Simulation summary

CaZrPd6 (space group P4/mmm) was studied in r²SCAN, where its ħω_p equals 3.95 eV, its root-mean-square Fermi velocity equals 5.03 ×10⁵ m/s, its interconnect figure of merit ρλ equals 18.0 ×10⁻¹⁶ Ω m², its ω_p,min equals 3.92 eV, its highest plasma frequency ω_p in any direction equals 4.00 eV and its ρλ product along the best axis equals 17.5 ×10⁻¹⁶ Ω m².
Sc2SnY (space group No. 123) was studied in r²SCAN, where its ħω_p equals 3.17 eV, its root-mean-square Fermi velocity equals 3.91 ×10⁵ m/s, its interconnect figure of merit ρλ equals 20.2 ×10⁻¹⁶ Ω m², its ω_p,min equals 2.99 eV, its highest plasma frequency ω_p in any direction equals 3.26 eV and its ρλ product along the best axis equals 19.1 ×10⁻¹⁶ Ω m².
Within r²SCAN, HfRh5Ga4 (space group P4/mmm) is found to have a ħω_p of 4.20 eV, a root-mean-square Fermi velocity of 5.67 ×10⁵ m/s, an interconnect figure of merit ρλ of 18.1 ×10⁻¹⁶ Ω m², an ω_p,min of 3.86 eV, a highest plasma frequency ω_p in any direction of 4.36 eV and a ρλ product along the best axis of 15.9 ×10⁻¹⁶ Ω m².
Within r²SCAN, GaRh2Zn6 (space group No. 12) is found to have a ħω_p of 5.83 eV, a root-mean-square Fermi velocity of 7.89 ×10⁵ m/s, an interconnect figure of merit ρλ of 11.8 ×10⁻¹⁶ Ω m², an ω_p,min of 4.94 eV, a highest plasma frequency ω_p in any direction of 7.15 eV and a ρλ product along the best axis of 8.47 ×10⁻¹⁶ Ω m².
In2IrSm (space group No. 63) was studied in r²SCAN, where its ħω_p equals 4.06 eV, its root-mean-square Fermi velocity equals 4.94 ×10⁵ m/s, its interconnect figure of merit ρλ equals 15.7 ×10⁻¹⁶ Ω m², its ω_p,min equals 3.64 eV, its highest plasma frequency ω_p in any direction equals 4.37 eV and its ρλ product along the best axis equals 13.1 ×10⁻¹⁶ Ω m².
As2PdSb (space group No. 12) was studied in r²SCAN, where its ħω_p equals 6.14 eV, its root-mean-square Fermi velocity equals 9.44 ×10⁵ m/s, its interconnect figure of merit ρλ equals 13.0 ×10⁻¹⁶ Ω m², its ω_p,min equals 5.22 eV, its highest plasma frequency ω_p in any direction equals 6.69 eV and its ρλ product along the best axis equals 11.3 ×10⁻¹⁶ Ω m².
As2Ni5Y (space group No. 71) was studied in r²SCAN, where its ħω_p equals 3.23 eV, its root-mean-square Fermi velocity equals 2.82 ×10⁵ m/s, its interconnect figure of merit ρλ equals 15.6 ×10⁻¹⁶ Ω m², its ω_p,min equals 3.08 eV, its highest plasma frequency ω_p in any direction equals 3.32 eV and its ρλ product along the best axis equals 15.0 ×10⁻¹⁶ Ω m².
Within r²SCAN+rVV10, Ag2AlTe3 (space group No. 9) is found to have a ħω_p of 2.26 eV, a root-mean-square Fermi velocity of 3.39 ×10⁵ m/s, an interconnect figure of merit ρλ of 34.9 ×10⁻¹⁶ Ω m², an ω_p,min of 1.95 eV, a highest plasma frequency ω_p in any direction of 2.63 eV and a ρλ product along the best axis of 25.0 ×10⁻¹⁶ Ω m².
Within r²SCAN+rVV10, PdTe2 (space group Cmc21) is found to have a ħω_p of 3.52 eV, a root-mean-square Fermi velocity of 5.28 ×10⁵ m/s, an interconnect figure of merit ρλ of 22.7 ×10⁻¹⁶ Ω m², an ω_p,min of 3.34 eV, a highest plasma frequency ω_p in any direction of 3.79 eV and a ρλ product along the best axis of 20.3 ×10⁻¹⁶ Ω m². Measurements on PdTe2 (P-3m1) find a plasma energy of 4.5 eV (roughly, in the basal plane, at a low temperature, from the optical conductivity's spectral weight, on a single crystal).
Within r²SCAN, Pd3PtSn (space group No. 62) is found to have a ħω_p of 3.30 eV, a root-mean-square Fermi velocity of 4.13 ×10⁵ m/s, an interconnect figure of merit ρλ of 20.7 ×10⁻¹⁶ Ω m², an ω_p,min of 2.89 eV, a highest plasma frequency ω_p in any direction of 3.64 eV and a ρλ product along the best axis of 18.3 ×10⁻¹⁶ Ω m².
Within r²SCAN, GaMg4Sr5 (space group No. 123) is found to have a ħω_p of 3.83 eV, a root-mean-square Fermi velocity of 5.04 ×10⁵ m/s, an interconnect figure of merit ρλ of 18.6 ×10⁻¹⁶ Ω m², an ω_p,min of 3.30 eV, a highest plasma frequency ω_p in any direction of 4.08 eV and a ρλ product along the best axis of 16.5 ×10⁻¹⁶ Ω m².
Hf4PdRh (space group No. 65) was studied in r²SCAN, where its ħω_p equals 4.39 eV, its root-mean-square Fermi velocity equals 4.85 ×10⁵ m/s, its interconnect figure of merit ρλ equals 13.0 ×10⁻¹⁶ Ω m², its ω_p,min equals 4.19 eV, its highest plasma frequency ω_p in any direction equals 4.53 eV and its ρλ product along the best axis equals 13.0 ×10⁻¹⁶ Ω m².